{"compound": "Ce₃CrN₆", "space_group": "No. 36", "method": "HSE06", "computed minimum direct energy gap [eV]": 2.37, "computed fundamental gap including spin–orbit effects [eV]": 2.27}
{"compound": "ZrH2Cl6", "space_group": "C2/c", "method": "HSE06", "computed minimum direct energy gap [eV]": 4.81, "computed fundamental gap including spin–orbit effects [eV]": 4.68}
{"compound": "Al₂Si₂O₇", "space_group": "No. 12", "method": "HSE06", "computed minimum direct energy gap [eV]": 7.30}
{"compound": "Ag2Mn3(P2O7)2", "space_group": "P-1", "method": "HSE06", "computed minimum direct energy gap [eV]": 3.49}
{"compound": "BaCuO₂", "space_group": "No. 152", "method": "HSE06", "computed minimum direct energy gap [eV]": 1.68}
{"compound": "Tl₂CeSe₂Cl₂", "space_group": "No. 139", "method": "HSE06", "computed minimum direct energy gap [eV]": 1.25, "computed fundamental gap including spin–orbit effects [eV]": 1.03, "computed minimum vertical band gap in the presence of SOC [eV]": 1.03}
{"compound": "C₁₅H₉F₅N₂O₃", "space_group": "No. 2", "method": "r2SCAN+rVV10", "computed minimum direct energy gap [eV]": 2.71}
{"compound": "C13H13F3O2", "space_group": "P-1", "method": "HSE06", "computed minimum direct energy gap [eV]": 4.96, "computed fundamental gap including spin–orbit effects [eV]": 4.96}
{"compound": "LiVO2(TeO3)", "space_group": "P212121", "method": "HSE06", "computed minimum direct energy gap [eV]": 4.07, "computed fundamental gap including spin–orbit effects [eV]": 4.00, "computed minimum vertical band gap in the presence of SOC [eV]": 4.04}
{"compound": "Tl2Ba(CO3)2", "space_group": "R-3m", "method": "HSE06", "computed minimum direct energy gap [eV]": 4.57, "computed fundamental gap including spin–orbit effects [eV]": 4.35, "computed minimum vertical band gap in the presence of SOC [eV]": 4.35}
{"compound": "C6H24Br2N4O2", "space_group": "P21/c", "method": "HSE06", "computed minimum direct energy gap [eV]": 6.17, "computed fundamental gap including spin–orbit effects [eV]": 6.01}
{"compound": "BaSc(AsO₄)₂", "space_group": "No. 12", "method": "HSE06", "computed minimum direct energy gap [eV]": 2.88}
{"compound": "Sr₂MgRhO₅", "space_group": "No. 36", "method": "r²SCAN", "computed minimum direct energy gap [eV]": 0.26}
{"compound": "RbScGeTe₃", "space_group": "No. 11", "method": "HSE06", "computed minimum direct energy gap [eV]": 1.26, "computed fundamental gap including spin–orbit effects [eV]": 1.06, "computed minimum vertical band gap in the presence of SOC [eV]": 1.07}
{"compound": "K₄AuICl₂", "space_group": "No. 10", "method": "HSE06", "computed minimum direct energy gap [eV]": 3.64, "computed fundamental gap including spin–orbit effects [eV]": 3.56, "computed minimum vertical band gap in the presence of SOC [eV]": 3.56}
{"compound": "SnSe", "space_group": "P21/m", "lab value": "SnSe (Pnma): band gap 0.88 eV (polycrystal, 95% dense, UV-Vis-NIR reflectance); SnSe (orthorhombic (GeS-type, Pnma)): smallest direct gap 1.07 eV (single crystal, 20 K, photoreflectance)", "method": "HSE06", "computed minimum direct energy gap [eV]": 1.07, "computed fundamental gap including spin–orbit effects [eV]": 0.56, "computed minimum vertical band gap in the presence of SOC [eV]": 1.01}